Formula	Symmetry	Method	Result	measured
NaSCN·2H2O	C2/c	r2SCAN+rVV10	modulus of rigidity 7.5 GPa; E-modulus 20.0 GPa; Poisson coefficient 0.33; theoretical density 1.63 g/cm3; bulk modulus B 18.5 GPa; elastic anisotropy index Aᵁ 3.1	-
TaPt5Cu2	I4/mmm	DFT-r2SCAN	modulus of rigidity 89.3 GPa; E-modulus 238 GPa; Poisson coefficient 0.33; theoretical density 18.3 g/cm3; bulk modulus B 239 GPa; elastic anisotropy index Aᵁ 0.86	-
PtTe	R-3m, #166	DFT-r2SCAN	modulus of rigidity 25 GPa; E-modulus 65 GPa	-
Rb2FeI4	P2_1, #4	r2SCAN+U+rVV10	modulus of rigidity 4.2 GPa; E-modulus 11.0 GPa; Poisson coefficient 0.33; theoretical density 4.06 g/cm3; bulk modulus B 10.2 GPa; elastic anisotropy index Aᵁ 3.8	-
Cs4Ti3S14	C2/c	r2SCAN+rVV10	modulus of rigidity 11.2 GPa; E-modulus 28.8 GPa; Poisson coefficient 0.28; theoretical density 3.32 g/cm3; bulk modulus B 20.9 GPa; elastic anisotropy index Aᵁ 1.3	-
ordered Zr0.5Ti2.5N2	C2/m, #12	DFT-r2SCAN	modulus of rigidity 121 GPa; E-modulus 305 GPa	-
Nb5W2	R-3m, #166	DFT-r2SCAN	modulus of rigidity 45 GPa; E-modulus 127 GPa	-
Al7C3N3	P6_3mc, #186	DFT-r2SCAN	modulus of rigidity 114 GPa; E-modulus 283 GPa; Poisson coefficient 0.24; theoretical density 3.08 g/cm3; bulk modulus B 181 GPa; elastic anisotropy index Aᵁ 0.22	density 3.102 g/cm³ (X-ray density, X-ray diffraction)
CuCo4FeSe8	F-43m, #216	DFT-r2SCAN	modulus of rigidity 46.1 GPa; E-modulus 119 GPa; Poisson coefficient 0.29; theoretical density 6.52 g/cm3; bulk modulus B 95.0 GPa; elastic anisotropy index Aᵁ 0.02	-
Li2CaTa2O7	I4/mmm, #139	DFT-r2SCAN	modulus of rigidity 85.8 GPa; E-modulus 209 GPa; Poisson coefficient 0.22; theoretical density 6.27 g/cm3; bulk modulus B 100 GPa; elastic anisotropy index Aᵁ 1.4	-
NbVPd4	Pmmm, #47	DFT-r2SCAN	modulus of rigidity 76.8 GPa; E-modulus 203 GPa; Poisson coefficient 0.32; theoretical density 10.5 g/cm3; bulk modulus B 191 GPa; elastic anisotropy index Aᵁ 1.1	-
R8 Ge	-	DFT-r2SCAN	modulus of rigidity 54 GPa; E-modulus 127 GPa	Ge (Fd-3m): shear modulus 55.3 GPa, Young's modulus 128 GPa
RbAuPb2	Cmcm	DFT-r2SCAN	modulus of rigidity 11 GPa; E-modulus 29 GPa	-
GdHfB4	P6/mmm, #191	DFT-r2SCAN	modulus of rigidity 200 GPa; E-modulus 452 GPa	-
VNi4Ge	C2/m	DFT-r2SCAN	modulus of rigidity 75 GPa; E-modulus 202 GPa	-
Li5ZnTl	R3m, #160	DFT-r2SCAN	modulus of rigidity 14 GPa; E-modulus 35 GPa	-
RbK2Cu3As2	R-3m, #166	DFT-r2SCAN	modulus of rigidity 14 GPa; E-modulus 36 GPa	-
C6H16Cl2P2Sn	P-1, #2	r2SCAN+rVV10	modulus of rigidity 6.1 GPa; E-modulus 15.7 GPa; Poisson coefficient 0.30; theoretical density 1.93 g/cm3; bulk modulus B 12.4 GPa; elastic anisotropy index Aᵁ 2.0	-
LuNiGa	Pnma, #62	DFT-r2SCAN	modulus of rigidity 37.1 GPa; E-modulus 100 GPa; Poisson coefficient 0.35; theoretical density 10 g/cm3; bulk modulus B 109 GPa; elastic anisotropy index Aᵁ 0.87	-
Ti2VTe4	C2/m, #12	r2SCAN+rVV10	modulus of rigidity 38.3 GPa; E-modulus 93.9 GPa; Poisson coefficient 0.23; theoretical density 6.36 g/cm3; bulk modulus B 56.9 GPa; elastic anisotropy index Aᵁ 0.32	-
VMoC	P3m1	DFT-r2SCAN	modulus of rigidity 153 GPa; E-modulus 384 GPa; Poisson coefficient 0.25; theoretical density 7.57 g/cm3; bulk modulus B 260 GPa; elastic anisotropy index Aᵁ 0.40	-
Hf3IrAl3Ge2	P-62m, #189	DFT-r2SCAN	modulus of rigidity 56.2 GPa; E-modulus 149 GPa; Poisson coefficient 0.32; theoretical density 10.3 g/cm3; bulk modulus B 139 GPa; elastic anisotropy index Aᵁ 0.70	-
Sr8Cu3In4N5	Immm	DFT-r2SCAN	modulus of rigidity 29 GPa; E-modulus 74 GPa	-
Dy2PdGe	P2_1/m, #11	DFT-r2SCAN	modulus of rigidity 44.1 GPa; E-modulus 114 GPa	-
ErMoC2	Pnma, #62	DFT-r2SCAN	modulus of rigidity 118 GPa; E-modulus 298 GPa; Poisson coefficient 0.27; theoretical density 9.39 g/cm3; bulk modulus B 213 GPa; elastic anisotropy index Aᵁ 0.09	-
LiAlW2N4	Pnnm, #58	DFT-r2SCAN	modulus of rigidity 220 GPa; E-modulus 527 GPa	-
LaPdCd2	Cmcm, #63	DFT-r2SCAN	modulus of rigidity 27.9 GPa; E-modulus 74.5 GPa; Poisson coefficient 0.34; theoretical density 8.40 g/cm3; bulk modulus B 75.1 GPa; elastic anisotropy index Aᵁ 1.9	-
CrPt6Sb	P4/mmm, #123	DFT-r2SCAN	modulus of rigidity 53.5 GPa; E-modulus 149 GPa; Poisson coefficient 0.39; theoretical density 17.7 g/cm3; bulk modulus B 219 GPa; elastic anisotropy index Aᵁ 0.31	-
Ta2NbPt	P4_2/mmc, #131	DFT-r2SCAN	modulus of rigidity 102 GPa; E-modulus 267 GPa; Poisson coefficient 0.31; theoretical density 15.7 g/cm3; bulk modulus B 232 GPa; elastic anisotropy index Aᵁ 0.70	-
Sr2MgGe2O7 melilite	-	DFT-r2SCAN	modulus of rigidity 39 GPa; E-modulus 101 GPa	-
ScNb2Mn3	P4/mmm, #123	DFT-r2SCAN	modulus of rigidity 42.2 GPa; E-modulus 109 GPa; Poisson coefficient 0.29; theoretical density 6.36 g/cm3; bulk modulus B 84.4 GPa; elastic anisotropy index Aᵁ 0.13	-
Y6BiAs2Se3	C2/m, #12	r2SCAN+rVV10	modulus of rigidity 49.0 GPa; E-modulus 122 GPa; Poisson coefficient 0.24; theoretical density 6.20 g/cm3; bulk modulus B 77.8 GPa; elastic anisotropy index Aᵁ 0.93	-